Crystal & Space group & System & measured & Functional & Remark & Result \\
\hline
Mg8Rh2Au & C2/m & - & - & r2SCAN & - & mean Bader charge (Mg) 1.46 e; mean Bader charge (Rh) -4.14 e; mean Bader charge (Au) -3.41 e \\
Sc4In5Ga2 & P2/m & - & - & r2SCAN & - & shear modulus 37.4 GPa; Young's modulus 95.9 GPa; Poisson ratio 0.28; density 6.31 g/cm³; hydrostatic bulk modulus 72.5 GPa; universal anisotropy index 2.0 \\
YLuO3 & Pnma & - & - & r2SCAN & - & lowest optical phonon at the zone centre (negative if imaginary) -60.03 cm⁻¹; mean electronic relative permittivity 4.135; long-wavelength refractive index (mean over directions) 2.034 \\
Ge2Si3 & I-4m2 & neutral interstitial Si (Si(i)), supercell size: 30 atoms, chemical potential limit: Ge-rich & - & HSE06 & doubtful: it includes the strain energy of another functional's geometry & formation energy 4.14 eV \\
Ni3VSeS3 & R3m & - & - & r2SCAN & - & bulk over shear modulus 2.02; longitudinal sound speed 4.32 km/s; transverse sound speed 2.36 km/s; mean sound speed 2.63 km/s; Debye temperature 296 K; minimum lattice thermal conductivity 0.72 W/(m K) \\
Rb3Tl3HgF8 & R-3m & - & - & r²SCAN+SOC & - & valence spin splitting 0.00 meV; valence spin splitting coefficient α 0.00 eV Å; conduction spin splitting 0.00 meV; conduction spin splitting coefficient α 0.00 eV Å \\
Zn2VN3 & Cmc2_1 & start: r²SCAN & Zn2VN3 (alloy, P63mc): band gap = 2.15 eV (film, optical transmittance edge) & GW (G0W0 from r²SCAN) & - & computed band gap 2.37 eV \\
Ni5PdPt4 & P4/mmm & - & - & r2SCAN & - & states at Fermi level with spin-orbit coupling 1.04 per eV per atom \\
(0 0 1)-oriented CsBa3O(N3)2F3 surface & C2/m & atoms: as cut & - & r²SCAN+rVV10 & - & surface semilocal ionisation energy 6.22 eV; surface semilocal electron affinity 3.16 eV \\
DyPd2Ge2 & I4/mmm & - & - & r2SCAN & - & resistivity rise at 300 K 0.35 % per K; resistivity at 77 K 4.2 μΩ cm; resistivity of 8nm wire along best of three axes at 300 K 19 μΩ cm; current weighted mean free path at 300 K 6.1 nm; Drude lifetime at 300 K 7.6 fs; electronic thermal conductivity by Wiedemann Franz at 300 K 35 W/(m K) \\
Mg on AlGaAs2(001) & - & - & - & r²SCAN with HSE06 band edges & this method failed a lab check: a barrier's change between two contacts on one III–V crystal; this method failed a lab check: a barrier's change between two nitrides or other such compounds on Si or Ge & electron barrier 0.90 eV; hole barrier 0.84 eV \\
Ba2ZnAl7 & P-4m2 & - & - & revTPSS & - & formation energy -0.21 eV per atom \\
Ge2SeS & P2_1/c & - & - & rev-vdW-DF2 & - & density 4.86 g/cm³; energy above competing phases 15 meV/atom \\
Nb2RuAl3 & P6_3/mmc & - & - & PBEsol & without LO-TO splitting & highest zone-center phonon 524 cm⁻¹ \\
CsKNa2Zn4P4 & I4mm & - & - & N12 & doubtful & hole mass (harmonic mean over directions) 0.524 m_e \\
Pd5SbSe2 & I4/mmm & - & - & r²SCAN+rVV10 & - & exfoliation energy 33.0 meV/Å²; exfoliation energy 68 meV/atom; layer states at Fermi level 0.51 per eV per atom; layer work function 4.97 eV; layer thickness between outermost nuclei 6.76 Å \\
Na2CeSnBr8 & P2/m & - & - & r²SCAN+rVV10 & - & site moments (Ce) 0.76 μB \\
PbBAsO5 & P3_1 & - & - & r2SCAN & signs depend on the cell's orientation & second-harmonic coefficient (d33) 1.29 pm/V; second-harmonic coefficient (d22) -0.99 pm/V; second-harmonic coefficient (d31) -0.87 pm/V; second-harmonic coefficient (d11) 0.05 pm/V \\
Hf4Fe & I4/m & (100) surface, 3.8 Å film & - & HSE06 & doubtful: it includes the strain energy of another functional's geometry & surface energy 1.85 J/m² \\
Sr2SnO4 (distrontium stannate) & Cmce & (100)-plane biaxial strain: -2% & - & rigid-ion Morse (force field) & doubtful & volume 14.6 Å³ per atom \\
YCoF7 & P2_1/c & - & - & r²SCAN+U & - & electrons per atom (filled shells, Y 4d) 0.9; band centre from the valence band top (filled shells, Y 4d) -2.68 eV; electrons per atom (filled shells, Co 3d) 6.6; band centre from the valence band top (filled shells, Co 3d) -3.63 eV; electrons per atom (filled shells, F 2p) 5.5; band centre from the valence band top (filled shells, F 2p) -2.00 eV \\
(11-21)-oriented hcp hafnium metal surface & P6_3/mmc & - & - & r2SCAN & - & surface energy 2.13 J/m² \\
KTlSn2Br6 & R3 & - & - & r²SCAN+rVV10 & - & volume 35.3 Å³ per atom \\
Ti10Ge3Sb3 & P-62m & - & - & r2SCAN & - & density 6.33 g/cm³ \\